1. CdI2, sheet: HSE06 calculated smallest direct gap 3.742 eV
2. GaAl2N3 (I-4m2): HSE06@PBE calculated smallest direct gap 4.574 eV; vs observed: GaAl2N3 (alloy, P63mc): band gap 4.87 eV (film, optical transmittance and reflectance)